{"formula": "RuPtAgAl", "sg": "F-43m", "xc": "rVV10", "volume [Å³ per atom]": 15.6}
{"formula": "BeNH", "sg": "P4/nmm", "xc": "r2SCAN+rVV10", "volume [Å³ per atom]": 7.1}
{"formula": "SrFe2P2", "sg": "I4/mmm", "xc": "r2SCAN+rVV10", "volume [Å³ per atom]": 17.4}
{"formula": "rock-salt lead sulfide", "xc": "DFT (PBEsol)", "volume [Å³ per atom]": 25.7, "measured": "volume = 25.98 Å³/atom (200 K, diffraction)"}